tetragonal La<sub>2</sub>MgCu<sub>4</sub>Si<sub>3</sub> [P-4m2] by r2SCAN → volume per atom 17.8 Å^3/atom
rhombohedral Ca<sub>2</sub>LaBiO<sub>6</sub> [R-3] by HSE06 → volume per atom 15.3 Å^3/atom
tetragonal MoFe<sub>3</sub>Pt<sub>4</sub> [P4/mmm] by r2SCAN → volume per atom 14.2 Å^3/atom
tetragonal MnIr<sub>3</sub> [P4/mmm], biaxially strained by +2.25% in the (110) plane by r2SCAN (remark: not the ground state) → volume per atom 14.4 Å^3/atom
Sc3Mg3Pd2Au [P-62m] by r2SCAN → volume per atom 19.5 Å^3/atom
orthorhombic Y<sub>6</sub>Ru<sub>5</sub>Cu [Cmmm] by r2SCAN → volume per atom 19.7 Å^3/atom
Sr6SnGe2 [Immm] by r2SCAN → volume per atom 36.2 Å^3/atom
monoclinic Na<sub>2</sub>In<sub>2</sub>SiS<sub>6</sub> [Cc] by vdW-DF3-opt2 → volume per atom 24.6 Å^3/atom [measured: volume = 24.43 Å³/atom (293 K, diffraction)]